Reported measurements

Researchers measured MnPtF6 (R-3, hexagonal axes, 24 atoms per cell) and found that its conventional cell volume is 319.3 Å³.

Researchers measured Co2MnAl (Fm-3m, 16 atoms per cell, polycrystal, X-ray diffraction) and found that its conventional cell volume is 190.5 Å³.

When CaCdSn (P-62m, 9 atoms per cell) is measured, the conventional cell volume is 237.1 Å³.

When Nb5Se4 (Ti5Te4 type, I4/m, 18 atoms per cell, single crystal, single-crystal X-ray diffraction) is measured, the conventional cell volume is 335.6 Å³.

When CH (P21/c, Z = 12, 298 K, diffraction) is measured, the conventional cell volume is 223.1 Å³.

Researchers measured Li2FeSiO4 (orthorhombic Pmnb polymorph, Pnma, Z = 4, single crystal, 100 K, Pmnb setting, single-crystal X-ray diffraction) and found that its conventional cell volume is 335.7 Å³.

When Sm2Fe3Si5 (Sc2Fe3Si5 type, P4/mnc, 40 atoms per cell) is measured, the conventional cell volume is 608.4 Å³.

When CuInSe2 (I-42d, 16 atoms per cell) is measured, the conventional cell volume is 389.1 Å³.

Researchers measured La2Zn17 (R-3m, hexagonal axes, Z = 3, diffraction) and found that its conventional cell volume is 962.9 Å³.

When AlAg (R-3m, hexagonal axes, Z = 6, diffraction) is measured, the conventional cell volume is 206.1 Å³.

When CaTi4(CoO4)3 (Im-3, 40 atoms per cell, synchrotron X-ray powder diffraction) is measured, the conventional cell volume is 411.8 Å³.

Researchers measured MnTe2 (pyrite, Pa-3, Z = 4) and found that its conventional cell volume is 335.8 Å³.

Researchers measured C13H13S (P-1, Z = 2, 120 K, diffraction) and found that its conventional cell volume is 509.7 Å³.

When PuFe2 (C15, Fd-3m, Z = 8, Fe-rich phase limit, 1150 C, X-ray powder diffraction) is measured, the conventional cell volume is 369.7 Å³.

Researchers measured IrAl (CsCl type, Pm-3m, Z = 1) and found that its conventional cell volume is 26.54 Å³.

Researchers measured PuOs2 (Fd-3m, Z = 8, diffraction) and found that its conventional cell volume is 427 Å³.

Researchers measured CdSe (cubic, F-43m, 8 atoms per cell, 300 K) and found that its conventional cell volume is 221.4 Å³.

When ZrBe13 (NaZn13 type (D2_3), Fm-3c, Z = 8) is measured, the conventional cell volume is 1015 Å³.

Researchers measured Al3V (D022, I4/mmm, 8 atoms per cell) and found that its conventional cell volume is 118.9 Å³.

When TlCdN3O6 (Pm-3, 11 atoms per cell, diffraction) is measured, the conventional cell volume is 152.3 Å³.

When NaSr3IrO6 (R-3c, hexagonal axes, 66 atoms per cell, diffraction) is measured, the conventional cell volume is 929.2 Å³.

Researchers measured TmAgGe (P-62m, 9 atoms per cell, powder X-ray diffraction at room temperature) and found that its conventional cell volume is 178.8 Å³.

When HoCo4B4 (P42/nmc, Z = 2, 298 K) is measured, the conventional cell volume is 176.5 Å³.

When Bi2Te3 (tetradymite, R-3m, hexagonal axes, Z = 3, 298 K) is measured, the conventional cell volume is 505.9 Å³.